HSE06 predicts that LiHg2TlS4 (I-42m, tetragonal) has a calculated minimum direct band gap of 1.368 eV.
PBEsol predicts that Cs2PdTe2 (Immm) has a calculated minimum direct band gap of 1.318 eV.
vdW-DF-cx gives CaLaAgTe3 (P21/m) a calculated minimum direct band gap of 0.782 eV.
HISS gives Ga4Al3P7 (R3m) (on the lattice of Ga4Al3As7) a calculated minimum direct band gap of 2.618 eV.
r²SCAN gives CuInO3(11-20) (R3m, rhombohedral) (slab thickness = 8.5 Å) (remark: doubtful: the cells may differ in a second way, such as a distortion that only some of them made, so their differences needn't come from the stated change) a calculated minimum direct band gap of 0.356 eV.
optB88-vdW gives Bi2SnSe5 (P1, triclinic) a calculated minimum direct band gap of 1.091 eV.
Measurements on LuPO4 (I41/amd) find a band gap of 8.27 eV (approximate). HSE06 predicts that zircon-type LuPO4 has a calculated minimum direct band gap of 8.006 eV and a median optical transition energy of 14.05 eV.
PBEsol predicts that CsKIn2F6 (R3, rhombohedral) (+0.8% (10-10) biaxial strain) has a calculated minimum direct band gap of 3.217 eV.
HSE06 gives MgCd2AsClI2 (Pm, monoclinic) (lattice fixed to that of MgZn2AsClI2) a calculated minimum direct band gap of 1.645 eV.
As measured, unstrained WO3 (P21/c) has a smallest direct gap of 3.5 eV (direct optical gap, photoelectrochemical). WC predicts that WO3 (P-421m, tetragonal) (-1.5% (001) biaxial strain) has a calculated minimum direct band gap of 0.426 eV.
HSE06 gives Na2YScS4 (P-3m1, trigonal) a calculated minimum direct band gap of 3.507 eV.
GW (G₀W₀@r2SCAN) gives C2F4 (P21/c, monoclinic) (under an applied pressure of 4 GPa) a calculated minimum direct band gap of 9.282 eV.
mBJ predicts that SrTe2 (C2/c, monoclinic) has a calculated minimum direct band gap of 0.570 eV.
HSE06 gives Mg5SSe4 (R3m, rhombohedral) a calculated minimum direct band gap of 3.643 eV and a reciprocal of the direction-averaged inverse hole effective mass of 0.661 m_0.
In the lab, AgI (P63mc) shows a band gap of 2.8 eV. PBEsol+D3(BJ) predicts that AgI (P-3m1, trigonal) has a calculated minimum direct band gap of 1.355 eV.
HSE12s predicts that LiAl2NbO6 (R3, rhombohedral) has a calculated minimum direct band gap of 5.466 eV.
r²SCAN gives PbBi2HfO6 (R3, rhombohedral) a calculated minimum direct band gap of 2.851 eV.
TPSSh predicts that CuGaI4 (I-4) (on the lattice of CuAlI4) has a calculated minimum direct band gap of 2.631 eV.
LDA predicts that Sn2As2Te5 (P-3m1, trigonal) (+2% (0001) biaxial strain) (remark: doubtful: the gap is so narrow that the bands may be crossed or inverted) has a calculated minimum direct band gap of 0.156 eV.
MS-PBEl gives foordite SnNb2O6 (-1.2% strain applied along the [100] axis) a calculated minimum direct band gap of 1.933 eV.
As measured, unstrained CdSe (wurtzite, P63mc) has a band gap of 1.73 eV (at Γ). vdW-DF2 predicts that cadmoselite (CdSe) (-1% (11-20) biaxial strain) (remark: doubtful: the gap is so narrow that the bands may be crossed or inverted) has a calculated minimum direct band gap of 0.081 eV.
HISS+SOC predicts that SrSn2As2 (R-3m) (remark: doubtful: the gap is so narrow that the bands may be crossed or inverted) has a calculated minimum direct band gap of 0.056 eV.
PBEsol gives stannite Ag2ZnSiSe4 (I-42m, tetragonal) (-1% (001) biaxial strain) a calculated minimum direct band gap of 0.380 eV.
HSE06 predicts that RbMgAuTe2 (Cmme, orthorhombic) has a calculated minimum direct band gap of 3.073 eV.